DFT results

r²SCAN run on cubic Ba2YVO6 (space group Fm-3m, No. 225) finished: computed energy band gap = 1.80 eV
r2SCAN+U run on trigonal Ba3Ni2NpO9 (space group P-3m1, No. 164) finished: absolute value of the spin moment μS at the Ni site (SOC included) = 1.37 μB, absolute value of the spin moment μS at the Np site (SOC included) = 0.93 μB, total spin magnetic moment with spin-orbit coupling = 2.97 μB per formula unit
r²SCAN run on trigonal KNaCmF6 (space group P-3, No. 147) finished: n-type DOS effective mass = 4.7 mₑ, effective density of states for electrons at T = 300 K = 2.6e+20 cm^-3, energy separation to the next conduction band of the same spin = 0.00 eV, ΔE from CBM to opposite-spin CBM = 3.01 eV, hole effective mass = 15 mₑ, mh* (DOS) = 9.2 mₑ
r²SCAN run on hexagonal Sc10RuZn3 (space group P6_3/mmc, No. 194) finished: EFG tensor eigenvalue Vzz for Ru = 13.9 ×10²¹ V/m², (Vxx − Vyy)/Vzz at the Ru site = 0.00, magnitude of the Ru quadrupole coupling constant = 154 MHz, highest NQR transition frequency for Ru = 46.3 MHz, EFG tensor eigenvalue Vzz for Zn = -2.69 ×10²¹ V/m², (Vxx − Vyy)/Vzz at the Zn site = 0.38
r²SCAN run on TiTaGeC (space group P63mc) finished: density of electronic states at εF = 0.47 per eV per atom
a dielectric-dependent hybrid with spin–orbit coupling run on SrTiO3/SrGeO3 interface, (001) orientation, at the in-plane lattice constant of SrTiO3 finished: valence-band offset (SrTiO3 minus SrGeO3) = 0.143 eV, computed bandgap of SrTiO3 = 3.45 eV, computed bandgap of SrGeO3 = 2.21 eV
r²SCAN run on rhombohedral NaBS2 (space group R-3c, No. 167) finished: K0 = 22 GPa
MACE-MPA-0 (machine-learned potential) run on tetragonal V7Pt (space group I4/mmm, No. 139) (remark: without LO-TO splitting) finished: highest-frequency Γ mode without LO–TO splitting = 272 cm⁻¹
r²SCAN run on trigonal Li3GdP2 (space group P-3m1, No. 164) finished: nearest-neighbour Li–P distance = 2.48 Å, closest Li–Li contact distance = 2.57 Å, nearest-neighbour Gd–P distance = 2.92 Å
r²SCAN run on wulfenite (PbMoO4) (remark: without LO-TO splitting) finished: highest-frequency Γ mode without LO–TO splitting = 884 cm⁻¹ [experiment: highest zone-centre phonon = 876 cm⁻¹ (tetragonal wulfenite, powder, Raman spectroscopy)]
r²SCAN run on triclinic MgIn2(BO3)2 (space group P-1, No. 2), 600 K finished: lattice thermal conductivity along the a axis = 3.0 W/(m·K), κ_lat (b axis) = 1.9 W/(m·K), κL,c = 1.4 W/(m·K)
r2SCAN+rVV10 run on (001)-oriented tetragonal Tl4PbTe3 surface (space group I4/mcm, No. 140) finished: surface energy σ = 0.31 J/m²
r²SCAN run on ScMo2In2C2 (space group P63/mmc) finished: E_f = -0.31 eV per atom
r²SCAN run on Gd10S19 (space group P42/n), 155Gd Mössbauer spectrum finished: average isomer shift relative to the SmPd3 source = 0.60 mm/s
r2SCAN+rVV10 run on K4SiSe4 (space group P42/nmc) finished: conduction-band effective mass = 0.38 mₑ
r²SCAN run on orthorhombic V2FeB2 (space group Immm, No. 71) finished: real part of the dielectric function at 633 nm = 1.3, ε″(633 nm) = 23
r²SCAN run on cubic MnFe2Ru (space group F-43m, No. 216) finished: Bader volume averaged over Mn sites = 10.7 Å^3, Bader volume averaged over Fe sites = 11.6 Å^3, Bader volume averaged over Ru sites = 17.5 Å^3
r²SCAN run on hexagonal MnPdGe (space group P-62m, No. 189) finished: total magnetic moment per atom = 1.23 μB/atom [experiment: net moment = 1.17 μB/atom (at 6 K)]
r²SCAN run on monoclinic WAs2 (space group C2/m, No. 12), -1.2% (100) biaxial strain finished: N(E) within ~0.2 eV of EF = 0.368 states/eV per atom, E_strain = 4.708 meV/atom, mean biaxial stress (tension positive) = -3.684 GPa
PBEsol run on monoclinic HgTl2PbBr4 (space group C2/m, No. 12) finished: computed smallest valence-to-conduction band gap at the same k-point = 1.932 eV
r²SCAN run on tetragonal BaTi2As2 (space group I4/mmm, No. 139) finished: density of electronic states at εF = 0.80 per eV per atom
DD-RSH-CAM run on rhombohedral Cd4Te3Se (space group R3m, No. 160), Te vacancy defect, Wyck. 3a, frac. coords. 0 0 0.94 finished: trap level Et − Ev (0/+2) = 0.97 eV, trap depth Ec − Et (0/+2) = 0.60 eV
r²SCAN run on tetragonal Hf2Ni3Ag (space group P4mm, No. 99) finished: V/N = 15.0 Å^3/atom
r²SCAN run on tetragonal ZrTi2Fe3 (space group P4/mmm, No. 123) finished: ρλ figure of merit along the worst transport axis = 12.3 ×10⁻¹⁶ Ω m², current spin polarisation P = 39 %